First-principles data

## NiSiTa (F4̄3m, #216), at 20 GPa
vdW-DF3-opt1 results
volume per atom: 13.7 Å³/atom

## CH₃NH₃AsO₂·H₂O (P2₁, #4)
r²SCAN+rVV10 and r²SCAN results
46 component of the elastic stiffness tensor in Voigt notation: -2.4 GPa

## Al₄CuO₈Sc (R3m, #160)
RPA@r²SCAN results
ΔE_f: -3.04 eV per atom

## As₁₂CaCo₄ (Im3̄, #204)
r2SCAN results
shear modulus of elasticity: 75.9 GPa
modulus of elasticity in tension: 187 GPa
Poisson's ratio: 0.23
density: 6.81 g/cm^3
K: 116 GPa
universal anisotropy index (5G_V/G_R + K_V/K_R − 6): 0.11

## AlB2-type TaB2 (P6/mmm), (10-11) surface, ending in B over Ta
r2SCAN results
outward relaxation of surface B atoms relative to the slab center: -0.03 Å

## CdCl₆NaPu (P3̄1c, #163)
r²SCAN+U results
nearest-neighbour Cd–Cl distance: 2.64 Å
nearest-neighbour Pu–Cl distance: 2.74 Å
nearest-neighbour Na–Cl distance: 2.86 Å

## B₂CrW (I4₁md, #109)
PET-OMat-S (machine-learned potential) results
volume per atom: 9.5 Å³/atom

## SiGe4C (P3m1), +0.75% uniaxial strain along [1-100]
PET-MAD-S 1.6 (machine-learned potential) results
lowest zone-centre optic mode frequency (negative when imaginary): 66.07 cm^-1

## GeMn₂Ru (F4̄3m, #216)
r2SCAN results
imaginary dielectric function ε_2 (interband only) at 0.5 eV: 53
imaginary dielectric function ε_2 (interband only) at 0.75 eV: 45
imaginary dielectric function ε_2 (interband only) at 1 eV: 32
imaginary dielectric function ε_2 (interband only) at 1.25 eV: 29
imaginary dielectric function ε_2 (interband only) at 1.5 eV: 22
imaginary dielectric function ε_2 (interband only) at 2 eV: 25

## NaLiV2Mo2O12 (P1)
r²SCAN+rVV10 results
shear modulus of elasticity: 45 GPa
modulus of elasticity in tension: 114 GPa

## CsNaS (P4/nmm, #129)
r²SCAN+rVV10 results
electron effective mass in the ab plane: 0.48 m_e
effective electron mass in the c direction: 3.4 m_e

## CsRb3Mg2Pb2 (Pm)
r²SCAN shifted to the HSE06 gap + SOC results
n(0): 3.65
electronic part of the relative permittivity (ε_el): 13.3
optical constant n at 589 nm: 2.60
long-wavelength birefringence: 0.736
birefringence at 589 nm: 0.830
direct-transition absorption onset at α = 1 × 10⁴ cm⁻¹: 0.49 eV

## Cs2RbYBr6 (P21/c)
r²SCAN+rVV10 results
V_zz at the Cs nucleus: -2.87 ×10²¹ V/m²
asymmetry parameter η of the Cs EFG tensor: 0.42
unsigned quadrupole coupling constant (QCC) of Cs: 0.238 MHz
highest NQR transition frequency for Cs: 0.050 MHz
V_zz at the Rb nucleus: 1.34 ×10²¹ V/m²
asymmetry parameter η of the Rb EFG tensor: 0.52

## C₃TaV₂ (P6̄m2, #187)
PBEsol results
K_0: 296 GPa

## S₄Sc₈Sn (I4/m, #87)
r2SCAN results
shear modulus of elasticity: 37.8 GPa
modulus of elasticity in tension: 98.6 GPa
Poisson's ratio: 0.30
density: 3.76 g/cm^3
K: 83.0 GPa
universal anisotropy index (5G_V/G_R + K_V/K_R − 6): 1.4

## CaCl₈Mn₃ (R3̄m, #166)
r²SCAN+U+rVV10 results
vibrational Helmholtz free energy at 50 K: 30 meV/atom
vibrational Helmholtz free energy at 100 K: 27 meV/atom
vibrational Helmholtz free energy at 200 K: 7 meV/atom
vibrational Helmholtz free energy at 298 K: -23 meV/atom
vibrational Helmholtz free energy at 600 K: -158 meV/atom
vibrational Helmholtz free energy at 1000 K: -397 meV/atom

## BaBi₂OSr₃ (I4mm, #107)
r²SCAN + SOC results
remark: The undoped crystal's own electrons and holes change the coefficient by 10 μV/K or more up to 10¹⁹ per cm³ at 900 K, and the second set's often at heavier doping and lower temperature too. Those values hang on the gap, and on giving electrons and holes the same relaxation time. r2SCAN usually makes a gap too narrow. HSE06 gives these bands a gap of 0.68 eV
ratio of a-axis electrical conductivity to relaxation time at 300 K without doping: 4.7e-05 ×10¹⁸ per Ω m s
ratio of a-axis electrical conductivity to relaxation time at 600 K without doping: 0.025 ×10¹⁸ per Ω m s
ratio of a-axis electrical conductivity to relaxation time at 900 K without doping: 0.24 ×10¹⁸ per Ω m s
ratio of c-axis electrical conductivity to relaxation time at 300 K without doping: 3.9e-06 ×10¹⁸ per Ω m s
ratio of c-axis electrical conductivity to relaxation time at 600 K without doping: 0.0021 ×10¹⁸ per Ω m s
ratio of c-axis electrical conductivity to relaxation time at 900 K without doping: 0.022 ×10¹⁸ per Ω m s

## lead zinc niobate (Pb₃ZnNb₂O₉) (Cm, #8)
a hybrid's calculation of manganese's light (HSE06 ΔSCF on r²SCAN+U's structure, scaled to measurement) results
emission energy E_em of Mn²⁺: 1.794 eV

## AuIn₄Rh (P4/mmm, #123), (0 0 1)-oriented surface, terminated by 2 In, with Rh beneath and, on the other side, Au-terminated, with 2 In beneath
r2SCAN results
mean surface energy γ: 0.90 J/m²
average of the principal surface stresses (mean of both faces, tension positive): 0.2 N/m

## amorphous Ge19Si15Se66
HSE06 results
remark: a learned potential made the glass
calculated bandgap energy with band tails omitted: 2.316 eV

## Ag₂Al₆Ga₃ (R3̄m, #166)
PBEsol results
DOS near E_F (about ±0.4 eV): 0.350 states/eV per atom

## Co₃F₁₂Na₅ (P6̄2m, #189)
r²SCAN+U results
3d-projected electron count per Co site in the occupied bands: 7.0
centroid of the occupied Co 3d PDOS (E_F = 0): -3.59 eV
2p-projected electron count per F site in the occupied bands: 5.7
centroid of the occupied F 2p PDOS (E_F = 0): -3.82 eV

## MgPb₃Se₂Te₂ (R3m, #160), +2% biaxial strain in the (10-10) plane
r2SCAN results
perpendicular strain ε_⊥ along the (101̄0) normal: -1.599 %

## Al₄BaIr (Pmma, #51)
r2SCAN results
calculated electronic band gap E_g with SOC included: 0.00 eV